First-principles data

formula, symmetry, case, functional, volume [A^3/atom], lab value
rutile GeO2, P42/mnm, +0.8% uniaxial strain along [001], r²SCAN, 9, unstrained GeO2 (P42/mnm): volume = 9.22 Å³/atom (diffraction)